First-principles data

optB86b-vdW gives Cu2ZnGeSe3Te (Cm) (keeping the Cu2CdGeSe3Te lattice) a density of states N(E) averaged over approximately EF ± 0.2 eV of 0.093 states/eV per atom.

r2SCAN+rVV10 gives GeSiSe3 (P-31m) (at T = 600 K) (remark: metallic, and in good metals electrons carry most of the heat; the lattice part leaves out scattering by electrons, so may be too high) a lattice component of thermal conductivity (κl) of 1.4 W/(m K), a lattice contribution to thermal conductivity in the isotopically pure limit of 1.4 W/(m K), a lattice thermal conductivity including grain-boundary scattering (100 nm grains) of 1.1 W/(m K), a lattice component of thermal diffusivity of 0.78 mm²/s, an isochoric volumetric heat capacity of 1.74 MJ/(m³ K) and a heat-capacity-weighted anharmonic phonon linewidth as a percentage of frequency of 6.3.

r2SCAN+rVV10 predicts that Cmcm InVO4(001) on F-43m InP(110) has a work of interfacial separation of 1.30 J m⁻², a minimum atom–atom distance between film and substrate of 1.60 Å and an interface dipole of 0.0941 eV.

r2SCAN+rVV10 predicts that P21/m Zn3Mo2O9(101) on P42/mnm TiO2(110) has a work of interfacial separation of 0.925 J m⁻², a minimum atom–atom distance between film and substrate of 1.80 Å and an interface dipole of -0.0529 eV.

r2SCAN+rVV10 gives NaHg2OsO4 (sodium mercury osmium oxide) (I-4m2) an E_f of -0.9 eV/atom.

r2SCAN+U predicts that MgTi3O6 (magnesium titanium oxide) (R-3) has a mean atomic volume of 11 Å³ per atom.

HSE06 predicts that PbTi2SnO6 (lead titanium tin oxide) (Amm2) (remark: doubtful: it includes the strain energy of another functional's geometry) has an E_f of -2.4 eV/atom.

PET-OMat-S (machine-learned potential) predicts that VMoO5 (vanadium molybdenum oxide) (P4/n) has a mean atomic volume of 15 Å³ per atom. Measurements on it find a volume of 13.30 Å³/atom (diffraction).

PBEsol gives ordered AlAs0.75Sb0.25 (Pmm2) (pressurized to 4.5 GPa) a calculated direct band gap of 0.675 eV.

HSE06 gives F on O's site next to a vacancy of O in wurtzite BeO (P63mc) an Eb (positive = bound) for (F_O–V_O)^••• formed from F_O^• + V_O^•• of -1.11 eV, an Eb (positive = bound) for (F_O–V_O)^• formed from F_O^• + V_O^× of 0.06 eV, an Eb (positive = bound) for (F_O–V_O)^× formed from F_O^× + V_O^× of 1.17 eV and an Eb (positive = bound) for (F_O–V_O)′ formed from F_O′ + V_O^× of 1.23 eV.

GW (G0W0 from r2SCAN) predicts that rocksalt MnO (Fm-3m) has a calculated bandgap energy of 2.8 eV. Measurements on it find a band gap of 3.6 eV (manganosite).

r2SCAN+rVV10 predicts that glassy In0.46Ge0.22Sn0.19Zn0.13O1.64 (remark: a learned potential made the glass) has a harmonic specific heat at 100 K of 0.175 J/g·K, a harmonic specific heat at 150 K of 0.255 J/g·K, a harmonic specific heat at 200 K of 0.318 J/g·K, a harmonic specific heat at 250 K of 0.364 J/g·K, a harmonic specific heat at 300 K of 0.398 J/g·K and a harmonic specific heat at 400 K of 0.442 J/g·K.

r2SCAN+U predicts that YNi4Au3O12 (yttrium nickel gold oxide) (Im-3) has a CIELAB lightness L* of 49, a redness (a*) of 0.00, a b* coordinate in CIELAB colour space of -10 and a C* of 10.

HSE06 gives Cs4TaIn5P8 (cesium tantalum indium phosphide) (I222) a calculated minimum direct band gap of 1.96 eV.

SCAN gives Pt2Al3 (P-3m1) a density of states N(E) averaged over approximately EF ± 0.2 eV of 0.167 states/eV per atom.

r²SCAN predicts that intermetallic Zr6Fe5Co (Immm) has a closest Zr–Fe contact distance of 2.75 Å and a closest Zr–Co contact distance of 2.77 Å.

r²SCAN predicts that intermetallic YNiRu2Ga4 (R-3m) has a mean atomic volume of 16 Å³ per atom.

r²SCAN predicts that TaRhGa (P-6m2) has a volume-normalised absorption cross-section of a small spherical particle in water over 400–700 nm of 10 μm²/μm³ and a volume-normalised absorption cross-section of a small spherical particle in water over 700–1350 nm of 5.1 μm²/μm³.

SevenNet-0 (machine-learned potential) gives ZnSiF6 (R-3) a mean atomic volume of 12 Å³ per atom.

r2SCAN+rVV10 with HSE06 band edges gives cadmium-site indium in ordered CdSe0.5S0.5 (P-4m2) (at the allowed chemical potentials that minimize its formation energy) a formation energy with the Fermi level at midgap of -0.51 eV.

r²SCAN predicts that Ba2Zn(P3O9)2(O2)5 (C2/c) has a barium electric field gradient (Vzz) of -9.13 ×10²¹ V/m², an EFG asymmetry (Ba) of 0.26, a magnitude of CQ(Ba) of 52.1 MHz, a max. NQR freq. (Ba) of 26.3 MHz, a zinc electric field gradient (Vzz) of -19.4 ×10²¹ V/m² and an EFG asymmetry (Zn) of 0.09.

r²SCAN gives ordered SrGa2.5Al1.5 (Ibam) a worst-axis ρ0λ of 64.9 ×10⁻¹⁶ Ω m².

r2SCAN+U+rVV10 gives Cs2TlCu2Cl6 (cesium thallium copper chloride) (C2/m) a closest Cu–Cl contact distance of 2.21 Å, a closest Tl–Cl contact distance of 2.80 Å and a closest Cs–Cl contact distance of 3.54 Å.

r2SCAN+rVV10 gives Eu2SBr2 (R-3m) a closest Eu–S contact distance of 2.96 Å and a closest Eu–Br contact distance of 2.98 Å.

r2SCAN+rVV10 gives amorphous Al72Zr28 oxide (remark: a learned potential made the glass) a harmonic specific heat at 100 K of 0.195 J/g·K, a harmonic specific heat at 150 K of 0.335 J/g·K, a harmonic specific heat at 200 K of 0.455 J/g·K, a harmonic specific heat at 250 K of 0.552 J/g·K, a harmonic specific heat at 300 K of 0.626 J/g·K and a harmonic specific heat at 400 K of 0.727 J/g·K.

r2SCAN+U shifted to the HSE06 gap gives GaHfMoO6 (P42nm) a calculated blueshift of the absorption onset from the bandgap of 0.05 eV, an absorption threshold for vertical transitions at α = 10 μm⁻¹ of 3.51 eV, a coefficient of direct absorption for 589 nm light of 0.00 per μm and a photovoltaic efficiency limit of a 0.5 μm film from direct optical transitions of 11.6 %.

r2SCAN+rVV10 predicts that Cs2NpO2Cl4 (C2/m) has a mean atomic volume of 28 Å³ per atom.

r2SCAN with HSE06 band edges predicts that an oxygen vacancy in Sn5W8O22 (tin tungsten oxide) (P63/m) (2a position (0, 0, 0.25), optimal growth conditions for forming this defect) has a formation energy at the VBM for charge state +2 of -1.25 eV, a formation energy at the VBM for charge state +1 of -0.21 eV, a formation energy at the VBM for charge state 0 of 1.14 eV, a formation energy at the VBM for charge state -1 of 3.50 eV and a formation energy at the VBM for charge state -2 of 5.99 eV.

r2SCAN+rVV10 gives F-43m ZnTe(110) on P212121 BeO2H2(001) a work of interfacial separation of 0.391 J m⁻², a minimum atom–atom distance between film and substrate of 2.08 Å and an interface dipole of 0.923 eV.

SCAN+rVV10 predicts that BaCaBiF (barium calcium bismuth fluoride) (P4/nmm) has a mean atomic volume of 30 Å³ per atom.

mBEEF predicts that Ta substituting for Y in Mg7Y3Ru (P63/mmc) (1 in 12) (remark: doubtful: it includes the strain energy of another functional's geometry) has a substitutional energy of 2.0 eV.

r²SCAN gives HfRh7As2 (hafnium rhodium arsenide) (I4/mmm) a bulk modulus B0 of 220 GPa.